Rhenium's electron affinity is 5.8 kJ/mol. For iron, the electron affinity is 15 kJ/mol. Ytterbium has no positive electron affinity: its atomic anion is unbound. Zinc has no positive electron affinity: its atomic anion is unbound. Tellurium has an electron affinity of 190 kJ/mol. What is the electron affinity of krypton? It is zero or negative, since the atom doesn't bind an extra electron. The measured electron affinity of scandium is 17 kJ/mol. What is the electron affinity of cadmium? It is zero or negative, since the atom doesn't bind an extra electron. For calcium, the electron affinity is 2.4 kJ/mol. In the gas phase, copper has an electron affinity of 119 kJ/mol as a free atom.